First-principles data

According to DFT (r2SCAN), Zn17ScY [R3m, No. 160] has a plasma energy of 4.20 eV, an rms electron group velocity at EF of 6.95 ×10⁵ m/s, a ρ0 × λ of 20.2 ×10⁻¹⁶ Ω m², a minimum plasma energy ħω_p of 4.16 eV, a largest intraband plasma frequency of 4.30 eV and a product of resistivity and electron mean free path along the most favourable axis of 20.0 ×10⁻¹⁶ Ω m². At the DFT (r2SCAN) level, In9Pd2Mg3 [Immm, No. 71] shows a plasma energy of 5.34 eV, an rms electron group velocity at EF of 8.81 ×10⁵ m/s, a ρ0 × λ of 16.1 ×10⁻¹⁶ Ω m², a minimum plasma energy ħω_p of 4.98 eV, a largest intraband plasma frequency of 5.80 eV and a product of resistivity and electron mean free path along the most favourable axis of 14.3 ×10⁻¹⁶ Ω m². According to DFT (r2SCAN), BaMg3Ni [Pm-3m] has a plasma energy of 3.29 eV, an rms electron group velocity at EF of 4.39 ×10⁵ m/s, a ρ0 × λ of 22.5 ×10⁻¹⁶ Ω m² and a degree of transport spin polarisation of 27 %. At the DFT (r2SCAN) level, AgPd4Se [P2_1/m, No. 11] shows a plasma energy of 3.02 eV, an rms electron group velocity at EF of 2.81 ×10⁵ m/s, a ρ0 × λ of 17.0 ×10⁻¹⁶ Ω m², a minimum plasma energy ħω_p of 2.25 eV, a largest intraband plasma frequency of 3.41 eV and a product of resistivity and electron mean free path along the most favourable axis of 14.1 ×10⁻¹⁶ Ω m². According to DFT (r2SCAN), AuY4Se2S [P2/m, No. 10] has a plasma energy of 2.91 eV, an rms electron group velocity at EF of 3.72 ×10⁵ m/s, a ρ0 × λ of 24.0 ×10⁻¹⁶ Ω m², a minimum plasma energy ħω_p of 2.50 eV, a largest intraband plasma frequency of 3.15 eV and a product of resistivity and electron mean free path along the most favourable axis of 21.1 ×10⁻¹⁶ Ω m². At the DFT (r2SCAN) level, Ir2TaHfSr [I-4m2, No. 119] shows a plasma energy of 3.12 eV, an rms electron group velocity at EF of 3.73 ×10⁵ m/s, a ρ0 × λ of 19.9 ×10⁻¹⁶ Ω m², a minimum plasma energy ħω_p of 3.03 eV, a largest intraband plasma frequency of 3.29 eV and a product of resistivity and electron mean free path along the most favourable axis of 16.1 ×10⁻¹⁶ Ω m². According to DFT (r2SCAN), fcc cobalt has a plasma energy of 8.00 eV, an rms electron group velocity at EF of 6.55 ×10⁵ m/s, a ρ0 × λ of 5.84 ×10⁻¹⁶ Ω m² and a degree of transport spin polarisation of 36 %. Measurements on Co (P63/mmc) find a plasma energy of 3.97 eV (Drude fit by eye to infrared optical constants) and a product of resistivity and mean free path of 12.2 10⁻¹⁶ Ω m² (film, by Fuchs' model, Fuchs-Sondheimer fit of resistivity against thickness). According to DFT (r2SCAN), CaSrGe4 [Immm, No. 71] has a plasma energy of 5.25 eV, an rms electron group velocity at EF of 9.12 ×10⁵ m/s, a ρ0 × λ of 16.9 ×10⁻¹⁶ Ω m², a minimum plasma energy ħω_p of 3.67 eV, a largest intraband plasma frequency of 6.77 eV and a product of resistivity and electron mean free path along the most favourable axis of 11.3 ×10⁻¹⁶ Ω m². According to DFT (r2SCAN), Zn3PdSc4 [P4/mmm, No. 123] has a plasma energy of 4.38 eV, an rms electron group velocity at EF of 4.42 ×10⁵ m/s, a ρ0 × λ of 12.1 ×10⁻¹⁶ Ω m², a minimum plasma energy ħω_p of 3.95 eV, a largest intraband plasma frequency of 4.59 eV and a product of resistivity and electron mean free path along the most favourable axis of 11.1 ×10⁻¹⁶ Ω m². According to DFT (r2SCAN), Sn2CuCa2 [C2/m, No. 12] has a plasma energy of 3.28 eV, an rms electron group velocity at EF of 5.79 ×10⁵ m/s, a ρ0 × λ of 27.4 ×10⁻¹⁶ Ω m², a minimum plasma energy ħω_p of 2.72 eV, a largest intraband plasma frequency of 3.94 eV and a product of resistivity and electron mean free path along the most favourable axis of 18.9 ×10⁻¹⁶ Ω m². According to DFT (r2SCAN), ZnYbF4 [P2_1/c, No. 14] has a plasma energy of 0.06 eV, an rms electron group velocity at EF of 0.04 ×10⁵ m/s, a ρ0 × λ of 497 ×10⁻¹⁶ Ω m², a minimum plasma energy ħω_p of 0.05 eV, a largest intraband plasma frequency of 0.07 eV and a product of resistivity and electron mean free path along the most favourable axis of 429 ×10⁻¹⁶ Ω m². At the DFT (r2SCAN) level, Ga4Sc2Ca [Immm, No. 71] shows a plasma energy of 3.42 eV, an rms electron group velocity at EF of 3.94 ×10⁵ m/s, a ρ0 × λ of 17.9 ×10⁻¹⁶ Ω m², a minimum plasma energy ħω_p of 2.35 eV, a largest intraband plasma frequency of 4.54 eV and a product of resistivity and electron mean free path along the most favourable axis of 10.8 ×10⁻¹⁶ Ω m².